- CsB3H8 (Cmcm): r²SCAN electron Fröhlich parameter αe 5.59, average energy of the polar longitudinal-optic modes 22 meV
- OsLa6I10 (P-1), (011) slab, I termination above I (out of LaI), I, La (out of LaI), La and La, from the bulk band edges: r2SCAN+rVV10 surface ionization energy 4.08 eV
- Pnnm FeP2(010)/I-42d CuInSe2(101): r2SCAN+rVV10 ideal work of separation (W_sep) 0.787 J/m2, minimum atom–atom distance between film and substrate 2.23 angstrom, potential step due to the interface dipole 0.325 eV
- AlCuI2Cl2 (C2): r2SCAN+rVV10 Vzz(Cl) 11.8 ×10²¹ V/m², (Vxx − Vyy)/Vzz at the Cl site 0.67, Cl quadrupolar coupling constant CQ (absolute value) 23.3 MHz, highest-frequency Cl NQR line 12.5 MHz
- K2ScGaBr6 (R-3): r2SCAN+rVV10 V/N 32.6 Å^3/atom
- InBiTeS2 (P21/m), tin-for-bismuth substitution, Δμ at the growth limit of lowest defect ΔHf: r2SCAN+rVV10 with HSE06 band edges (remark: further charges may be stable) energy of defect formation with the Fermi level at the gap centre 0.36 eV
- Na2Cs4AsP (P-6m2): HSE (remark: doubtful: it relaxed to a cell whose proportions differ from the given one's by over 8%) lowest zone-centre optic mode frequency (negative when imaginary) 14.73 1/cm
- MgSb2H2F14 (Pnma): r²SCAN electron effective mass 1.00 m_0
- Ag2PO3F (C2/c): r²SCAN second-order elastic constant C44 7.3 GPa, second-order elastic constant C55 9.8 GPa, second-order elastic constant C66 12.1 GPa, second-order elastic constant C15 2.0 GPa, second-order elastic constant C25 -0.7 GPa, second-order elastic constant C35 0.7 GPa
- half-Heusler BiNiTm, (100) slab, TmBi termination above Ni, from the bulk band edges: r²SCAN (remark: 4f levels left out) surface ionization energy 3.37 eV
- pyrite-type ZnS2: GGA-PBEsol formation energy from the elements -0.44 eV/atom
- Pt2NbTi5 (P-4m2): r²SCAN plasma frequency ωp 3.29 eV, rms Fermi velocity ⟨v_F²⟩^(1/2) 3.20 ×10⁵ m/s, bulk resistivity × electron mean free path 15.5 ×10⁻¹⁶ Ω m², ωp,min 2.93 eV, plasma frequency along the direction where it is highest 3.46 eV, ρλ product along the best axis 14.3 ×10⁻¹⁶ Ω m²
- P63mc ZnO(10-10)/C2/m As2Te3(100): r2SCAN+rVV10 ideal work of separation (W_sep) 0.402 J/m2, minimum atom–atom distance between film and substrate 2.65 angstrom, potential step due to the interface dipole 0.771 eV
- ScHOSe (P21/m): mBEEF V/N 14.7 Å^3/atom
- NaLiBe2Sb2 (P-3m1): PET-OMat-S (machine-learned potential) lowest zone-centre optic mode frequency (negative when imaginary) 47.48 1/cm
- rhombohedral Sb2Se3: r2SCAN+rVV10 mass density 5.87 g cm⁻³, formation energy with respect to competing phases 17 meV atom⁻¹, cohesive energy 3.01 eV/atom [experiment: Sb2Se3 (Pnma): cohesive energy = 2.82 eV per atom (heats of formation); Sb2Se3 (orthorhombic, Pnma): density = 5.84 g/cm³]
- Ta7AlN8 (Fm-3m): r²SCAN unscreened Drude plasma frequency ħω_p 5.99 eV, Q_LSP (−ε′/ε″) at 633 nm 1.9, solar absorptance of an opaque sample 18 %, luminous transmittance of a 10 nm thick film 27 %, average imaginary part of the interband relative permittivity (800–2500 nm) 73
- MgSiF6 (R-3): r2SCAN+rVV10 V/N 10.8 Å^3/atom
- Cu3SbSe3 (Pnma), selenium antisite on the antimony site: r2SCAN with HSE06 band edges charge-state transition level (+/-) referenced to the VBM 0.35 eV, charge-state transition level (+/-) under the CBM 0.96 eV
- Pb4GeTeS4 (R-3m): r2SCAN+rVV10 formation energy from the elements -0.49 eV/atom
- LiAlAs2O7 (C2): r2SCAN shifted to the HSE06 gap refractive index extrapolated to infinite wavelength 1.73, ion-clamped dielectric constant 3.01, n at 589 nm 1.75, static electronic birefringence 0.041, 589 nm birefringence 0.042, V-number 58
- PbInNpBr6 (P-31c): r2SCAN+U local magnetic moment on Np 3.78 μB
- BaCa2BiAs (P4mm): r2SCAN+rVV10 m* of holes parallel to the (001) plane 1.2 m_0, hole effective mass along [001] 2.2 m_0
- wurtzite CdTe (P63mc), (11-20) slab, CdTe termination above CdTe, from the bulk band edges: HSE surface electron affinity 4.07 eV [experiment: CdTe (F-43m): surface electron affinity = 4.28 eV]
- CsSO3F (P21/c), (010) slab, a half-occupied layer of O termination above S, Cs, OF, OF, Cs, S and 4 O, from the bulk band edges: r²SCAN surface ionization energy 7.61 eV
- AgLiMg2 (Fm-3m): r²SCAN D(E) averaged from about 0.2 eV below to about 0.2 eV above EF 0.322 states/eV per atom, ⟨vF⟩ 10.87 10⁵ m/s, Drude ħω_p (rms average over x, y and z) 7.645 eV, orientation-averaged ρλ product 9.727 10⁻¹⁶ Ω m²
- MnIr0.5Pd0.5 (P4/mmm), random alloy: r²SCAN mean abs. μ_spin in Mn spheres 3.85 μB
- I-42d MgGeP2(100) on I-42d MgGeAs2(100), fit 3: r2SCAN+rVV10 (remark: not checked against measurements) Ev(MgGeP2) - Ev(MgGeAs2) -0.40 eV, Ec(MgGeP2) - Ec(MgGeAs2) 0.07 eV
- La2PbBr2 (P-3m1): r2SCAN+rVV10 shifted to the HSE06 gap no(589 nm) 2.20, refractive index along the c axis at 589 nm 3.72
- Ti7Zr5O24 (Pc), interstitial titanium: DD-RSH-CAM charge-state transition level (4+/3+) referenced to the VBM 4.11 eV, charge-state transition level (4+/3+) under the CBM 1.67 eV, charge-state transition level (3+/2+) referenced to the VBM 4.13 eV, charge-state transition level (3+/2+) under the CBM 1.66 eV, charge-state transition level (2+/+) referenced to the VBM 4.45 eV, charge-state transition level (2+/+) under the CBM 1.34 eV
- amorphous SiO2/largely crystalline HfO2 with an oxide layer of 50% Gd and 50% Ge: r²SCAN (remark: a learned potential made the glass) threshold voltage shift -0.280 V, increase in total thickness (Δd) 2.674 angstrom, energy per cation relative to the crystalline oxide 0.050 eV
- Zn4AuAg3Sr2 (P-4m2): r²SCAN unscreened Drude plasma frequency ħω_p 5.43 eV, minimum Drude plasma frequency over polarization directions 4.35 eV, lowest plasmon energy 4.33 eV, energy width of the transparent range above the plasmon 0.00 eV, Q_LSP (−ε′/ε″) at 633 nm 1.2, solar absorptance of an opaque sample 23 %